## Pd₈Ag₃ [C2/m]
DFT (PBEsol) results
calculated Eg: 0.0 eV

## ScCoFeGe₂ [I-4m2], -1.5% isotropic strain within the (001) plane
DFT (PBEsol) results
calculated Eg: 0.0 eV

## CdZnSbAs [P2₁/c]
HSE06 hybrid DFT results
calculated Eg: 0.2 eV

## BaCeTcN₄ [P2₁/m]
HSE06 hybrid DFT results
calculated Eg: 1.8 eV

## Rb₃CaNp₂S₆ [C2/m]
HSE06 hybrid DFT results
calculated Eg: 0.6 eV

## NaTlPtO₄ [Imma]
r2SCAN meta-GGA results
calculated Eg: 1.4 eV

## Ca2In2S5, sheet
TASK results
calculated Eg: 2.2 eV

## CuTaO₃ [R-3c]
HSE06 hybrid DFT results
calculated Eg: 2.1 eV
lab value: band gap = 2.23 eV (powder, diffuse reflectance)

## WRu₃ [Pmm2]
r2SCAN meta-GGA results
calculated Eg: 0.0 eV

## Ba₃Hf₂O₇ [I4/mmm]
r²SCAN+rVV10 results
calculated Eg: 4.1 eV

## La₂Ru₂Ga₂C, slab cut parallel to the (100) plane, thickness: approx. 13 Å, indexing: ordered cell, substitution: In for outermost Ga
HSE06 hybrid DFT results
calculated Eg: 0.0 eV

## Co10GeB3 [Fm-3m]
r2SCAN meta-GGA results
calculated Eg: 0.0 eV